Simulation summary

Boltzmann equation in r2SCAN run on cadmium gold oxide CdAuO2 [P-1, No. 2] finished: ratio of coherence conductivity κc to total lattice thermal conductivity κL at room temperature (BTE with the r2SCAN functional) = 1.77 %, lattice thermal conductivity anisotropy ratio κ_max/κ_min at room temperature (BTE, r2SCAN) = 2.19, lowest principal lattice thermal conductivity at room temperature from the phonon Boltzmann equation with r2SCAN force constants = 5.46 W m⁻¹ K⁻¹, average phonon linewidth-to-frequency ratio at room temperature from the Boltzmann transport equation with r2SCAN = 1.61 %, average lattice thermal conductivity at room temperature from the Boltzmann transport equation with r2SCAN = 8.22 W m⁻¹ K⁻¹, mean phonon thermal conductivity κph at room temperature and 20 nm grain size calculated with the r2SCAN functional = 3.19 W m⁻¹ K⁻¹
r²SCAN run on Cu3AsO4 [I-42m, No. 121] finished: electronic density of states at the Fermi level N(EF) = 0.25 per eV per atom
r2SCAN+rVV10 run on intermetallic La2Pt2Bi [P4/mbm, No. 127] finished: average QTAIM charge of La = 1.55 e, average QTAIM charge of Pt = -1.31 e, average QTAIM charge of Bi = -0.49 e
r²SCAN run on WSe2 [P63/mmc], Co migration by the interstitial mechanism, bulk 2H, charge 0, unpaired electrons: 1 (remark: At the lowest form or the saddle a carrier is only weakly bound, and spreads over much of the supercell) finished: ΔEm for migration in the (0 0 1) plane = 1.01 eV, Em (3D, upper bound) = 2.03 eV
r²SCAN run on Hf2TiNi2Pd2As4 [Pm, No. 6] (remark: may be too low, without LO-TO splitting) finished: maximum phonon frequency = 302 cm^-1
r²SCAN run on strontium aluminum oxide Sr2Al6O11 [Pnnm, No. 58] finished: wavenumber of the most intense infrared band = 785 cm^-1, integrated molar absorption coefficient of the strongest IR band = 808 km/mol, total infrared absorption intensity = 12596 km/mol, maximum polar-mode LO frequency ωLO = 965 cm^-1
r2SCAN shifted to the HSE06 gap run on Rb2Pa2O5F2 [I4/mmm, No. 139] finished: ordinary refractive index at 589 nm = 1.81, refractive index n in the crystallographic c direction at λ = 589 nm = 1.72
HSE06 run on double perovskite tricalcium tungstate finished: net magnetization = 0.00 μB per atom
r²SCAN run on intermetallic Ta2CuZn3 [P63/mmc, No. 194] (remark: the magnetic order is undecided) finished: largest atom-resolved magnetic moment = 0.16 μB, μ0M = 0.07 T, modulus of the electron spin polarization P(EF) = 43 %, ferromagnetic stabilization energy relative to the lowest competing magnetic order = 2 meV per magnetic atom
r2SCAN, against HSE06's band edges run on BiTaO4 [Pnna], interstitial Fe finished: EC − ED = 0.92 eV, acceptor level above the VBM = 3.64 eV, distance of the deepest charge transition level from the closer band edge = 2.04 eV
r2SCAN shifted to the HSE06 gap + spin-orbit coupling run on gold indium iodide AuInI4 [I-4, No. 82] finished: calculated excess of the optical onset over the energy gap = 0.04 eV, direct-transition absorption onset at α = 10 × 10⁴ cm⁻¹ = 2.80 eV, direct-transition absorption coefficient α(589 nm) = 0.00 per μm, ideal solar cell efficiency for a 0.5 μm thick absorber with direct absorption only = 18.7 %
r2SCAN+rVV10 run on In2Se3 (indium(III) selenide) [I41/amd, No. 141] finished: cell volume per atom = 27.3 Å3/atom; vs expt.: In2Se3 (R-3m): volume = 27.85 Å³/atom (diffraction)
r2SCAN+U run on CuWO4 (copper tungstate) [P21/c, No. 14] finished: net magnetization = 0.00 μB per atom
r²SCAN run on intermetallic Ir2MnSn [I4/mmm, No. 139] finished: density ρ = 15.01 g/cc, formation energy with respect to competing phases = 34 meV per atom, cohesive energy Ec = 5.51 eV atom⁻¹, electronic density of states at the Fermi level N(EF) = 0.26 per eV per atom
HSE06 run on thulium yttrium oxide Tm3YO6 [Pm, No. 6] finished: cell volume per atom = 13.1 Å3/atom
r²SCAN run on tin telluride Sn5Te6 [R-3m, No. 166] finished: electron-phonon resistivity at 300 K = 110.0 μΩ cm